First-principles data

DFT-HSE06 predicts that Hf₂NbIrO₈ [Cmm2] has a calculated lowest direct band-gap energy E_dir of 2.103 eV.

MN12-SX gives SrNbNO2 [P4/mmm] a calculated lowest direct band-gap energy E_dir of 1.447 eV. In experiments on SrNbNO2 (alloy, I4/mcm), the band gap is 1.9 eV (optical absorption edge).

DFT-PBEsol gives AlB₂N₃ [Cmc2₁] a calculated lowest direct band-gap energy E_dir of 4.761 eV.

DFT-HSE06 predicts that Ga₆P₃As₂Sb [P3m1] has a calculated lowest direct band-gap energy E_dir of 0.308 eV and a reciprocal of the direction-averaged inverse hole effective mass of 0.211 mₑ.

GW (G₀W₀@HSE06) gives CdPb₄S₅ [I4/mmm] (+2% uniaxial strain parallel to [100]) a calculated lowest direct band-gap energy E_dir of 1.401 eV.

HISS+SOC gives AgTaF6 [P42/mcm] a calculated lowest direct band-gap energy E_dir of 6.315 eV.

LAK predicts that LaY₃Hf₄O₁₄ [R3̄m] ((0001) in-plane biaxial strain of -1.5%) has a calculated lowest direct band-gap energy E_dir of 4.391 eV.

DFT-r2SCAN gives ordered Ba₀.₅Sr₀.₅SbO₂Cl [Amm2] a calculated lowest direct band-gap energy E_dir of 3.474 eV.